LAK gives α-Sr3P2O8 in R-3m a calculated band gap of 6.60 eV.
HSE06 gives rhombohedral Nb$_{2}$V$_{3}$Mo in R$\bar{3}$m (biaxially strained by -3% in the (0001) plane, cell otherwise fixed) a calculated band gap of 0.00 eV.
HSE06 predicts that tetragonal NaBa$_{16}$Ag$_{7}$Sc$_{8}$O$_{32}$ in I4/mmm has a calculated band gap of 3.12 eV.
r2SCAN-L gives NbAgRu in P63/mmc a calculated band gap of 0.00 eV.
WC predicts that tetragonal Rb$_{2}$KTeH in P4/mmm has a calculated band gap of 2.40 eV.
r2SCAN+D3(BJ)-ATM gives the (110) surface of Ba2Ir3O8 in C2/m (16.7 Å film) a calculated band gap of 0.00 eV.
r2SCAN+rVV10 gives monoclinic KTmBr$_{4}$ in C2/c (remark: 4f levels left out) a calculated band gap of 4.65 eV.
GW (G₀W₀@r2SCAN) gives rock-salt SrTe in Fm-3m a calculated band gap of 3.30 eV. In experiments on it, the smallest direct gap is 3.6 eV (optical spectroscopy).
HSE06 predicts that Na2Cd(PO4)F in Pnma has a calculated band gap of 4.97 eV.
HSE06 gives PtVB5As2P4O26 in P2 a calculated band gap of 2.33 eV.
HSE06 gives tetragonal Ag$_{2}$Cu$_{3}$(101) in I4/mmm (8.2-Å-thick slab) a calculated band gap of 0.00 eV.
r2SCAN+rVV10 gives monoclinic ordered YBr$_{2}$I$_{0.5}$Cl$_{0.5}$ in Cm a calculated band gap of 3.73 eV.